Simulation summary

Crystal & Space group & System & Method & Remark & Calculated band gap [eV] & lab value \\
\hline
YTiO₃F & C2/m & - & evGW0 & - & 6.35 & - \\
RhSnS & P2₁/c & - & DFT-HSE06 & - & 0.55 & - \\
BaGa2Te4 & Cccm & - & DFT-HSE06 & - & 1.21 & - \\
Ba₂BiTaO₆ & C2/m & -1% uniaxial strain along [001] & DFT-HSE06 & - & 3.56 & Ba2BiTaO6 (R-3): band gap 3.2 eV (film, 40 nm, optical absorption) \\
C4H5IN2O & P-1 & at 2 GPa & optB86b-vdW & - & 3.25 & - \\
Ho₅Tl₃ & I4/mcm & - & DFT-r2SCAN & 4f levels left out & 0.00 & - \\
Hf6O & P-31m & - & DFT-HSE06 & - & 0.00 & - \\
Ga₄AlInN₆ & Cmmm & -1.6% uniaxial strain along [001] & rev-vdW-DF2 & - & 0.00 & - \\
Li₂MnSiSe₄ & I-42m & +2.25% biaxial strain in the (001) plane & r2SCANh & - & 2.93 & - \\
TiCoPtGa & - & (100) thin film, about 10 Å thick & DFT-HSE06 & - & 0.00 & - \\
BaAgAs & P6₃/mmc & - & HSE06 with spin-orbit coupling & - & 0.55 & - \\
LaGaF₆ & Fm-3m & - & DD-r2SCANH & - & 12.64 & - \\
Sr₃Nb₂O₇ & P4₂/mnm & - & DFT-HSE06 & - & 0.00 & - \\
1T-ZrTe₂ & - & - & DFT-HSE06 & - & 0.00 & - \\
ordered Ta₂.₇₅Nb₀.₂₅Cr & Pm-3m & +1% uniaxial strain along [111] & DFT-r2SCAN & - & 0.00 & - \\
Ni₂Cl₅F₃ & Cm & on the lattice of Pd2Cl5F3 & PBEsol+DMFT & - & 0.00 & - \\
Cs₂CaMnBr₆ & P-3m1 & - & r2SCANh & - & 4.30 & - \\
BaAu₄In₄ & P4₂/nmc & - & DFT-r2SCAN & - & 0.00 & - \\
ordered Au₃In₀.₅Ga₀.₅ & P4/mmm & - & DFT-HSE06 & - & 0.00 & - \\
Eu₂ZnVO₂S₂ & P3m1 & - & DFT-HSE06 & - & 0.97 & - \\
YP₃O₉ & Cc & - & DFT-r2SCAN & - & 6.49 & - \\
ordered Hg₀.₂Cd₀.₈Se & R3m & - & r2SCAN+rVV10 & - & 0.48 & - \\
RhIBr₂ & C2/m & - & DFT-HSE06 & - & 2.10 & - \\
CoRu₂ & P-3m1 & - & DFT-PBEsol & - & 0.00 & - \\